Task: estimate the r²SCAN result for La10In3Te3 in P-62m.
Answer: plasma frequency 1.44 eV, rms Fermi velocity 1.88 ×10⁵ m/s, resistivity times mean free path 49.7 ×10⁻¹⁶ Ω m², lowest plasma frequency 1.35 eV, highest plasma frequency 1.60 eV and resistivity times mean free path along best axis 42.2 ×10⁻¹⁶ Ω m²

Task: estimate the r²SCAN result for SrCeO3 in Pnma (at 300 K).
Answer: lattice thermal conductivity (a) 2.2 W/(m K), lattice thermal conductivity (b) 2.4 W/(m K) and lattice thermal conductivity (c) 2.4 W/(m K)

Q: What does r²SCAN give for the (101) facet of YbPd2Ge2 in I4/mmm (terminated by Yb over Pd and, on the other side, terminated by Pd over Ge)?
A: The mean surface energy is 1.18 J/m² and the mean tensile surface stress averaged over directions is 0.6 N/m.

Q: What does RPBE give for the (2-1-13) facet of CuAsF6 in R-3 (slab: large) (remark: relaxed again to an a axis 10% longer than its try's)?
A: The adsorption energy of OOH by RPBE is 4.12 eV.

Q: What does r2SCAN+rVV10 give for non-crystalline Al2O3-HfO2-Sc2O3 (38.8 mol% Al2O3 and 16.3 mol% Sc2O3, balance HfO2) (remark: a learned potential made the glass; this method failed its lab check; its conductivities tend to be low)?
A: The Allen-Feldman thermal conductivity at 300 K is 1.03 W/(m K) and the thermal diffusivity at 300 K is 0.410 mm²/s.

Q: What does r²SCAN give for Hf2CN in R-3m?
A: The rms displacement along one axis at 298 K (Hf) is 0.050 Å, the rms displacement along one axis at 298 K (C) is 0.057 Å and the rms displacement along one axis at 298 K (N) is 0.061 Å.

Q: What does r²SCAN give for Mg2ScTaO6 in R3?
A: The rms displacement along one axis at 298 K (Mg) is 0.073 Å, the rms displacement along one axis at 298 K (Sc) is 0.063 Å, the rms displacement along one axis at 298 K (Ta) is 0.054 Å and the rms displacement along one axis at 298 K (O) is 0.071 Å.

Q: What does r2SCAN+U give for NaAlVF6 in P-31c?
A: The nearest neighbours (Al–F) is 1.81 Å, the nearest neighbours (V–F) is 2.09 Å and the nearest neighbours (Na–F) is 2.32 Å.

Q: What does r2SCAN with HSE06 band edges give for the point defect Ca(i) in beta-CaB4O7 (remark: further charges may be stable)?
A: The zero phonon line (hole capture at charge +1) is 5.95 eV, the relaxation energy (hole capture at charge +1) is 1.10 eV, the mean phonon energy (hole capture at charge +1) is 88 meV, the emission peak if radiative (hole capture at charge +1) is 4.86 eV and the emission width at 300 K (hole capture at charge +1) is 0.75 eV.

Q: What does r²SCAN give for AgCuHgSiSe4 in I-4?
A: The mean phonon frequency (Ag) is 76 cm-1, the mean phonon frequency (Cu) is 116 cm-1, the mean phonon frequency (Hg) is 53 cm-1, the mean phonon frequency (Si) is 341 cm-1 and the mean phonon frequency (Se) is 152 cm-1.

Task: estimate the PET-OMAD-S (machine-learned potential) result for ordered Sn0.6Si0.3Ge0.1 in R3m (at 3 GPa).
Answer: lowest optical phonon at the zone centre (negative if imaginary) 18.83 cm⁻¹

Task: estimate the r²SCAN result for Ti3Ni2Au in P-3m1.
Answer: magnetic moment 0.0 μB/atom

Q: What does r2SCAN+U give for NiHfF6 in R-3?
A: The sizes of spin moments (with spin-orbit coupling, Ni) is 1.77 μB.

Task: estimate the r²SCAN result for Mg2PtIn in P4/mmm.
Answer: permittivity at 633 nm (ε1) -21 and permittivity at 633 nm (ε2) 15

Q: What does HSE give for BaRuGe in P4/nmm?
A: The theoretical band gap is 0.0 eV.

Q: What does r2SCAN with HSE06 band edges give for the point defect O(P) in MgHgSi2P4 in I-4 (in the growth that favours it most) (remark: further charges may be stable)?
A: The formation energy with Fermi level in mid gap is 2.27 eV.

Q: What does rev-vdW-DF2 give for TiSe2 in R-3m (+2.4% biaxial strain in the (0001) plane, other dimensions held)?
A: The mean Fermi velocity is 3.286 10⁵ m/s, the energy relative to the unstrained cell is 8.993 meV/atom and the mean in-plane stress, positive in tension is 2.727 GPa.

Task: estimate the rVV10 result for TiSn2Se6 in C2/m (on the lattice of HfSn2Se6).
Answer: density of states within about 0.2 eV of the Fermi level 0.357 states/eV per atom

Task: estimate the r2SCAN+rVV10 result for CsBa2SnS4Cl in I4/mcm.
Answer: gap slope with pressure 52.0 meV/GPa, theoretical gap slope with log volume -1.79 eV, theoretical least direct gap slope with log volume -1.95 eV and hydrostatic bulk modulus 34.5 GPa

Q: What does r2SCAN+U+rVV10 give for Fr2MnCl6 in Fm-3m?
A: The mean Bader basin volume (Fr) is 39.0 Å³, the mean Bader basin volume (Mn) is 8.4 Å³ and the mean Bader basin volume (Cl) is 30.2 Å³.

Experimentally, VS (P63/mmc) has a volume of 14.21 Å³/atom (diffraction).
Task: estimate the GGA-PBEsol result for VS in Fm-3m (remark: not the ground state).
Answer: volume 14 Å³/atom

Q: What does r²SCAN give for alpha-GaO(OH)?
A: The rms displacement along one axis at 0 K (Ga) is 0.036 Å, the rms displacement along one axis at 0 K (O) is 0.052 Å and the rms displacement along one axis at 0 K (H) is 0.119 Å.

Q: What does r²SCAN give for Ti2AlSn3 in Amm2?
A: The unscreened plasma energy of free electrons is 2.92 eV, the least unscreened plasma energy over polarisations is 2.24 eV, the lowest plasmon is 15.61 eV, the sunlight absorbed by an opaque piece is 47 %, the daylight through a 10 nm film is 19 % and the width of hyperbolic range is 0.00 eV.

Task: estimate the r²SCAN result for La2MgSiO6 in R-3 (remark: without LO-TO splitting).
Answer: highest zone-center phonon 772 cm-1

Task: estimate the r2SCAN+rVV10 result for R-3c Ga2O3(01-12) on I41/amd SrCu2O2(100).
Answer: work of separation 1.86 J/m², shortest distance across 1.91 Å and interface dipole 1.41 eV

Task: estimate the G0W0+BSE result for LaAuSO2 in P2_1 (-3.6% biaxial strain in the (001) plane, other dimensions held) (remark: doubtful).
Answer: binding energy of the lowest direct exciton 0.797 eV and energy of the lowest bright exciton 2.483 eV

Task: estimate the r²SCAN result for Mn2P2S7 in C2.
Answer: vibrational free energy (50 K) 47 meV/atom, vibrational free energy (100 K) 44 meV/atom, vibrational free energy (200 K) 28 meV/atom, vibrational free energy (298 K) 4 meV/atom, vibrational free energy (600 K) -111 meV/atom and vibrational free energy (1000 K) -321 meV/atom

Task: estimate the HSE result for Rb2Cs2Zn4AsP3 in Cm.
Answer: formation energy -0.5 eV/atom

In experiments on TlPbI3 (Cmcm), the band gap is 2.25 eV (single crystal) and the band gap is 2.3 eV (indirect).
Task: estimate the HSE result for TlPbI3 in Cmcm.
Answer: theoretical least direct gap 2.79 eV, theoretical band gap with spin-orbit coupling 1.97 eV and theoretical least direct gap with spin-orbit coupling 1.97 eV

Task: estimate the r²SCAN result for the (100) surface of Ba3Hf5O13 in I-4m2.
Answer: surface energy 1.2 J/m2

Q: What does r2SCAN+rVV10 give for Ta2WSe6 in C2/m?
A: The states at the Fermi level per eV per atom of its element (Ta 5d) is 0.39, the states at the Fermi level per eV per atom of its element (W 5d) is 0.63 and the states at the Fermi level per eV per atom of its element (Se 4p) is 0.17.

Task: estimate the r²SCAN result for CoNiCuGe2 in Pmma.
Answer: mean Bader charge (Co) -0.09 e, mean Bader charge (Ni) -0.15 e, mean Bader charge (Cu) 0.03 e and mean Bader charge (Ge) 0.10 e